DFT results

[r2SCAN] Ca2AgGa6Sn (P-4m2): Ca-3d N(EF) per eV per Ca atom = 0.18, Ag-4d N(EF) per eV per Ag atom = 0.046, Ga-4s N(EF) per eV per Ga atom = 0.045, Ga-4p N(EF) per eV per Ga atom = 0.19, Sn-5s N(EF) per eV per Sn atom = 0.045, Sn-5p N(EF) per eV per Sn atom = 0.10
[r2SCAN+U] CrV(P2O7)2 (P1): compression modulus = 72 GPa
[HSE06] LiLa4NiO8 (Cmmm): calculated smallest direct band-gap energy Eg,dir = 3.65 eV
[r2SCAN] La4CrOSe6 (Pmn21): electron effective mass along c = 2.5 m₀, effective mass of electrons along the crystallographic a axis = 12 m₀, electron effective mass me* along the b direction = 38 m₀
[r2SCAN+rVV10] BiUSe4 (C2/m): hull distance = 45 meV/atom, cohesive energy per atom = 4.15 eV/atom, density = 6.97 g/cc, E_form (SOC) = -0.888 eV/atom
[r2SCAN] K2PdC2 (P-3m1): G = 16 GPa, Young's modulus = 42 GPa
[r2SCAN+rVV10 and r2SCAN] Bi3AsTe6 (R3m) (remark: signs depend on the cell's orientation): piezoelectric stress constant (e15) = 0.77 C/m², piezoelectric stress constant (e22) = -1.12 C/m², piezoelectric stress constant (e31) = 0.01 C/m², piezoelectric stress constant (e33) = 0.17 C/m²
[PET-OMAD-S (machine-learned potential)] YZrF6 (Fm-3m), uniaxial strain ∥ [110]: +1%: strain-induced change in total energy = 0.146 meV/atom, uniaxial stress (+ tensile, − compressive) = 0.208 GPa
[rVV10] PbS2 (R-3m) (remark: without LO-TO splitting): highest-frequency Γ mode without LO–TO splitting = 228 cm-1
[r2SCAN] Na2NiH5 (P4/mmm): net spin moment = 0.00 μB per atom
[r2SCAN+rVV10] ordered GaSb0.5P0.5 (P-4m2), at a temperature of 300 K: κL,a = 31 W m-1 K-1, lattice thermal conductivity along the b axis = 31 W m-1 K-1, LTC along the c-axis = 24 W m-1 K-1
[PBEsol] CuInCl4 (I-4), Al substituting for In, 20% Al: calculated largest energy gap near the Fermi level = 1.699 eV, calculated ε(lowest unoccupied) − ε(highest occupied) = 1.359 eV
[r2SCAN] HfPt5Al4 (P4/mmm): volume = 15.1 A^3/atom
[r2SCAN+rVV10] non-crystalline (In2O3)0.242(ZnO)0.398(SnO2)0.36 (remark: a learned potential made the glass): density = 6.460 g/cc, Young's modulus = 107.514 GPa, average cation coordination number = 5.310, average nearest-neighbor bond length = 2.087 angstrom, formation energy E_f = -1.713 eV/atom
[r2SCAN+rVV10 with HSE06 band edges] Pd (111) contact on SrGeTeO6 (0001) (remark: this method failed a lab check: a barrier's change between two metals on one substrate): barrier height ΦBn = 3.71 eV, barrier height ΦBp = 1.54 eV
[r2SCAN] WMo2 (Cmcm): calculated band-gap energy = 0.00 eV
[HSE06 with spin–orbit coupling] BaYAuSe3 (Cmcm), holes: Seebeck coefficient S at T = 300 K and doping concentration 1e+18 cm⁻³ = 410 uV/K, Seebeck coefficient S at T = 300 K and doping concentration 1e+19 cm⁻³ = 221 uV/K, Seebeck coefficient S at T = 300 K and doping concentration 1e+20 cm⁻³ = 86 uV/K, Seebeck coefficient S at T = 300 K and doping concentration 1e+21 cm⁻³ = 36 uV/K
[r2SCAN+U] FeCN2 (P63/mmc) (remark: without LO-TO splitting): highest-frequency Γ mode without LO–TO splitting = 2222 cm-1
[GFN1-xTB (tight binding)] SnGe2 (C2221) (remark: doubtful: it relaxed to a cell whose proportions differ from the given one's by over 8%): polycrystalline shear modulus in the Voigt-Reuss-Hill approximation = 24.87 GPa, E_VRH = 66.90 GPa, Poisson's ratio (Voigt–Reuss–Hill average) = 0.345, calculated Vickers hardness (empirical relation) = 3.756 GPa, longitudinal sound velocity vl (polycrystalline) = 3.949 km/s, transverse sound velocity vt of the polycrystalline aggregate = 1.922 km/s
[r2SCAN] TiFe4Al3 (P4/mmm): principal EFG component Vzz at the Ti site = -0.32 ×10²¹ V/m², ηQ(Ti) = 0.18, Ti quadrupolar coupling constant CQ (absolute value) = 1.92 MHz, highest ν_NQR(Ti) = 0.409 MHz
[r2SCAN+U with spin–orbit coupling] Sr2CoTaO6 (Fm-3m), electrons: peak thermoelectric power factor per relaxation time at 300 K = 38 ×10¹⁰ W/(m K² s), peak thermoelectric power factor per relaxation time at 600 K = 68 ×10¹⁰ W/(m K² s), peak thermoelectric power factor per relaxation time at 900 K = 97 ×10¹⁰ W/(m K² s)
[PBEsol] LaCoNiAs2 (I-4m2), -3% strain along [001], no Poisson relaxation: net spin moment = 0.10 μB per atom
[r2SCAN+rVV10 with HSE06 band edges] Fd-3m YIr2(110) on Pnma GeS(001) (remark: this method failed a lab check: a barrier's change between two metals on one substrate): barrier height ΦBn = 0.97 eV, barrier height ΦBp = 0.72 eV
[a hybrid's calculation of manganese's light (HSE06 ΔSCF on r2SCAN+U's structure, scaled to measurement)] Mg2SnS4 (Pnma): Mn²⁺ emission energy = 1.63 eV
[HSE06] SbAl7P2As6 (Pm): density = 3.705 g/cc, mean nearest-neighbour distance = 2.424 angstrom, a-axis lattice constant = 6.806 angstrom, unit cell dimension b = 4.023 angstrom, unit-cell edge length c = 13.54 angstrom, conventional unit-cell parameter β = 96.28 deg
[r2SCAN shifted to the HSE06 gap] RbOH·H2O (P21/c): absorption threshold for vertical transitions at α = 1 μm⁻¹ = 6.42 eV, calculated offset of the absorption onset above the band gap = 0.37 eV, absorption threshold for vertical transitions at α = 10 μm⁻¹ = 7.55 eV, 589 nm absorption coefficient due to k-conserving transitions = 0.00 per μm, ideal PCE at 0.5 μm absorber thickness (direct transitions only) = 0.0 %
[r2SCAN+rVV10] tetragonal GeO2 (100) grown on Si (100): smallest cross-interface atomic separation = 1.68 angstrom, interfacial dipole energy = 1.07 eV
[PBE0] ordered Hf0.5Zr0.5O2 (Pc), La_Zr–Y_Hf pair, modeled as an ordered alloy: (0/-2) defect level above the top of the valence band = 1.46 eV
[r2SCAN] SrAg2O4 (I41/a): volume = 13.8 A^3/atom
[LDA] MoSi2-type Cr2Al: electronic density of states near the Fermi level (within about 0.2 eV) = 0.828 states/eV per atom, mean carrier speed at the Fermi energy = 2.827 10⁵ m/s
[r2SCAN+rVV10] Nb3SeBr4Cl3 (P3m1): principal EFG component Vzz at the Nb site = -9.03 ×10²¹ V/m², ηQ(Nb) = 0.08, Nb quadrupolar coupling constant CQ (absolute value) = 69.9 MHz, highest ν_NQR(Nb) = 11.6 MHz, principal EFG component Vzz at the Se site = -2.36 ×10²¹ V/m², ηQ(Se) = 0.00
[r2SCAN with HSE06's shift] non-crystalline 45.6B2O3·30.4MgO·14.4Al2O3·9.6SiO2 (remark: a learned potential made the glass): calculated optical band gap (Tauc) = 7.026 eV, RI at 633 nm = 1.553